Simulation summary

When intermetallic BaCuGa6 (P4/mmm) is calculated with r2SCAN, the bulk modulus B is 65 GPa.
We ran r2SCAN+U on CrVMoO6 (chromium vanadium molybdenum oxide) (P42nm) and found that its hole effective mass in the ab plane is 2.4 m0 and its c-axis hole effective mass is 3.4 m0.
We ran HSE06 on C on Si's site next to P on Ge's site in zinc-blende SiGe (F-43m) (an ordered alloy) (remark: C_Si–P_Ge(0) can rearrange into a lower defect; C_Si–P_Ge(-1) can rearrange into a lower defect) and found that its ε(0/-) − Ev is 0.93 eV and its Ec − ε(0/-) is 0.16 eV.
We ran r2SCAN on SrRu2Ge2 (I4/mmm) and found that its unscreened Drude plasma frequency ħω_p is 2.86 eV, its minimum unscreened plasma energy over polarizations is 2.70 eV, its energy of the lowest plasmon mode is 15.41 eV, its absorptance averaged over the solar spectrum in the opaque limit is 53 %, its luminous transmittance T_lum for a 10 nm thin film is 34 % and its hyperbolic window width is 0.00 eV.
We ran r2SCAN + spin-orbit coupling on holes in SrCu4Sn2 (I4/mcm) (remark: The undoped crystal's own electrons and holes change the coefficient by 10 μV/K or more up to 10²¹ per cm³ at 300 K, up to 10²¹ at 600 K and up to 10²¹ at 900 K, and the second set's often at heavier doping and lower temperature too. Those values, of which some even have their sign reversed, hang on the overlap, and on giving electrons and holes the same relaxation time. r2SCAN can close a real gap) and found that its thermopower at 900 K for a doping level of 1e+18 cm⁻³ is -4 uV/K, its thermopower at 900 K for a doping level of 1e+19 cm⁻³ is -4 uV/K, its thermopower at 900 K for a doping level of 1e+20 cm⁻³ is -4 uV/K and its thermopower at 900 K for a doping level of 1e+21 cm⁻³ is -8 uV/K.
We ran r2SCAN on intermetallic Pt2NiIn (P4/mmm) and found that its unscreened Drude plasma frequency ħω_p is 4.74 eV, its minimum unscreened plasma energy over polarizations is 4.57 eV, its LSPR quality factor −ε′/ε″ (λ = 633 nm) is 0.32, its absorptance averaged over the solar spectrum in the opaque limit is 36 %, its luminous transmittance T_lum for a 10 nm thin film is 18 % and its hyperbolic window width is 0.00 eV.
We ran r2SCAN on LaMgGa6 (Pmm2) and found that its average volume per atom is 20.0 Å3/atom.
When Ca2Nb2O7 (Fd-3m) is calculated with r2SCAN, the slope of Eg versus pressure is 0.5 meV/GPa, the calculated change in band gap per unit volumetric strain is -0.09 eV, the calculated aV (lowest direct gap) is -0.09 eV and the bulk modulus is 155 GPa.
When BaCoSn (P4/nmm) is calculated with r2SCAN+rVV10, the Vzz(Ba) is 0.67 ×10²¹ V/m², the EFG asymmetry (Ba) is 0.04, the magnitude of CQ(Ba) is 3.85 MHz, the highest ν_NQR(Ba) is 1.92 MHz, the Vzz(Co) is 1.66 ×10²¹ V/m² and the EFG asymmetry (Co) is 0.07.
We ran r2SCAN on BaSbO2F (Cmcm) and found that its c-axis hole effective mass is 2.0 m0, its mh* along a is 9.7 m0 and its b-axis hole effective mass is 34 m0.
We ran r2SCAN+rVV10 on LiSrAlSb2 (lithium strontium aluminum antimonide) (P3m1) and found that its energy above hull (E_hull) is 41 meV atom⁻¹, its cohesive energy is 3.34 eV/atom, its density is 4.37 g/cc and its ΔHf (incl. SOC) is -0.756 eV/atom.
We ran r2SCAN on intermetallic TiCuAuZn (F-43m) and found that its calculated Eg (with SOC) is 0.00 eV.
We ran AFQMC on cubic BaF2 (Fm-3m) (started as fluorite) and found that its bulk modulus B is 60 GPa. In experiments on it, the bulk modulus is 58.12 GPa (298 K, ultrasonic pulse superposition).
We ran r2SCAN+rVV10 with HSE06 band edges on O on I's site in α-BeI2 (Ibam) (remark: further charges may be stable) and found that its zero-phonon energy for electron capture at a centre of charge 0 is 2.92 eV, its reorganisation energy λ for electron capture by a centre of charge 0 is 0.97 eV, its average phonon energy for electron capture in charge state 0 is 49 meV, its lower bound on the HR factor for electron capture at charge 0 is 19.9, its classical barrier height Eb for radiationless electron capture at defect charge 0 is 0.98 eV and its luminescence band maximum for radiative capture of an electron by the defect with charge 0 is 1.95 eV.
When hexagonal InGaO3(10-12)/cubic CdTe(110) is calculated with r2SCAN+rVV10 with HSE06 band edges, the band offset VBM(InGaO3) − VBM(CdTe) is -3.02 eV and the band offset CBM(InGaO3) − CBM(CdTe) is -1.02 eV.
We ran HSE06 + spin-orbit coupling on holes in HfTi2N4 (Cmcm) and found that its maximum S²σ/τ at room temperature is 3.2 ×10¹⁰ W/(m K² s), its maximum S²σ/τ at 600 K is 12 ×10¹⁰ W/(m K² s) and its maximum S²σ/τ at 900 K is 23 ×10¹⁰ W/(m K² s).